First-principles data

V3PTe3 (P63/m, No. 176) (element: Te) was studied in a learned potential, harmonic, on a structure that the potential relaxed and DFT didn't, where its edge ratio ν_high/ν_low of the lowest-lying vibrational band gap predicted by an ML potential (1 for a gapless spectrum) equals 1.12, its ZPE (MLIP) equals 35.9 meV atom⁻¹, its harmonic lattice entropy at 298 K from ML force field phonons equals 217.7 J/(mol K), its tellurium phonon band centre from a machine-learned interatomic potential equals 125 1/cm and its √⟨u²⟩ per Cartesian direction for Te at T = 298 K (machine-learned force field) equals 0.080 angstrom.

Experiment gives K2S (Fm-3m) a heat capacity of 74.7 J/(mol K) (298 K). antifluorite K2S was studied in PET-OMAD-S (machine-learned potential), where its average linear thermal expansion coefficient at 300 K equals 31.55 ×10⁻⁶ K⁻¹, its Grüneisen γ(300 K) equals 1.537, its constant-pressure heat capacity at 300 K equals 75.60 J/(mol K) and its entropy (298.15 K) equals 118.98 J/(mol K).

Within PBEsol, quasi-harmonic to first order, at constant pressure, with the electrons' part, if any, LaCo6Ni6B6 (R-3m, No. 166) is found to have a Cp at 300 K (PBEsol) of 399 J/(mol K).

Experiment gives TiNi2Sn (cubic full Heusler, Fm-3m) at ambient pressure a linear thermal expansion coefficient of 13.3 10⁻⁶/K (295 K, dilatometry). TiNi2Sn (Fm-3m) (at 6 GPa) was studied in PET-OMAD-S (machine-learned potential), where its lowest Γ-point phonon frequency excluding acoustic modes (imaginary reported as negative) equals 134.0 1/cm, its average linear thermal expansion coefficient at 300 K equals 15.77 ×10⁻⁶ K⁻¹, its Grüneisen γ(300 K) equals 3.009, its constant-pressure heat capacity at 300 K equals 98.20 J/(mol K) and its entropy (298.15 K) equals 141.52 J/(mol K).

When PbS (Fm-3m) is measured, the volume is 26.06 Å³/atom (250 K, diffraction) and the standard entropy is 91.3 J/(mol K) (cubic, 298 K). Within PET-MAD, anharmonic (SCPH), at 300 K, on a structure that the potential relaxed and DFT didn't, galena (PbS) (Fm-3m, No. 225) (temperature: 300) is found to have a SCPH atomic volume at 300 K using a machine learning interatomic potential of 27.33 Å³/atom and a S_vib (300 K, SCPH, MLIP) of 91.0 J/(mol K).

Measurements on LiTaO3 (R3c) find a linear thermal expansion coefficient of 16.1 10⁻⁶/K (single crystal, along a, 273 to 383 K), a heat capacity of 102 J/(mol K) (single crystal) and a standard entropy of 90 J/(mol K) (hexagonal, 298 K). ferroelectric LiTaO3 (R3c, No. 161) was studied in PET-OMAD-S (machine-learned potential), where its lowest Γ-point phonon frequency excluding acoustic modes (imaginary reported as negative) equals 140.8 1/cm, its average linear thermal expansion coefficient at 300 K equals 10.93 ×10⁻⁶ K⁻¹, its Grüneisen γ(300 K) equals 1.343, its constant-pressure heat capacity at 300 K equals 96.65 J/(mol K) and its entropy (298.15 K) equals 92.30 J/(mol K).

Within PBEsol, harmonic, at constant volume, YAl2C2 (P-3m1, No. 164) (element: Y) is found to have a harmonic lattice specific heat at 298 K computed with the PBEsol functional of 91.5 J/(mol K).

Cs2Ti3O7 (P-421m, No. 113) was studied in a learned potential, harmonic, at constant volume, on a structure that the potential relaxed and DFT didn't, where its harmonic heat capacity at 298 K by a learned potential equals 230 J/(mol K).

Within a learned potential, quasi-harmonic to first order, at constant pressure, on a structure that the potential relaxed and DFT didn't, CaPdHg2In2 (Pmma, No. 51) is found to have a MLIP-predicted specific heat at constant pressure at 300 K of 151.8 J/(mol K).

When CdS (P63mc) is measured, the Grüneisen parameter is 0.49 (298 K) and the heat capacity is 47.6 J/(mol K) (300 K). When CdS (greenockite, P63mc) is measured, the standard entropy is 16.8 cal/(mol K) (298.15 K). hawleyite (CdS) was studied in PBEsol, where its Grüneisen γ(300 K) equals 0.416, its constant-pressure heat capacity at 300 K equals 46.32 J/(mol K) and its entropy (298.15 K) equals 72.66 J/(mol K).

La3TiBi5 (P63/mcm, No. 193) was studied in PBEsol, quasi-harmonic to first order, at constant pressure, with the electrons' part, if any, where its Cp at 300 K (PBEsol) equals 226.8 J/(mol K).

double perovskite La2MgZrO6 (temperature: 300) was studied in PET-OMat, anharmonic (SCPH), at 300 K, on a structure that the potential relaxed and DFT didn't, where its SCPH atomic volume at 300 K using a machine learning interatomic potential equals 13.69 Å³/atom and its S_vib (300 K, SCPH, MLIP) equals 225 J/(mol K).